Formula; Symmetry; System; Theory; V/N [Å³ per atom]; expt.
CO2 (carbon dioxide); Pbcn; at 2 GPa; r²SCAN+D3(BJ); 12.3; CO2 (Pa-3) at ambient pressure: volume 14.82 Å³/atom (150 K, diffraction)
LuMn4Cu3O12; Im-3; -; SevenNet-0 (machine-learned potential); 10.0; -
BaPb; P63/mmc; -; MACE-MPA-0 (machine-learned potential); 46.5; -
NaCuMgSnSe4; I-4; -; r2SCAN; 26.6; -
Ni6Pt; C2/m; -; r2SCAN; 11.4; -
BaxCa1−xAl4 (x = 0.5); I4/mmm; disordered solid solution; r2SCAN; 22.3; -
cubic BAs; F-43m; -1.5% uniaxial strain along [001]; LDA; 13.2; unstrained BAs (F-43m): volume 13.63 Å³/atom (diffraction)
PtIn3; Immm; -; r2SCAN; 23.6; -
Sr2AuSb; Fm-3m; -; r²SCAN+rVV10; 30.1; -
Ti4MoCN4; I4/mmm; -; PBEsol; 9.5; -
Sr3SSe2; P-3m1; +1% uniaxial strain along [1-100]; r2SCAN; 29.9; -
WMoO6; P21/c; -; r2SCAN; 12.9; -
MnSn4TeSe4; I4/m; -; PBEsol; 25.9; -
1T-niobium diselenide; -; at 2 GPa; HSE06+D3(BJ); 19.3; NbSe2 (P-6m2) at ambient pressure: volume 22.24 Å³/atom (diffraction)
Y2MnRh4B4; Fmmm; -; r2SCAN; 13.2; -
YbAgGa2; Pnma; -; r2SCAN; 19.2; -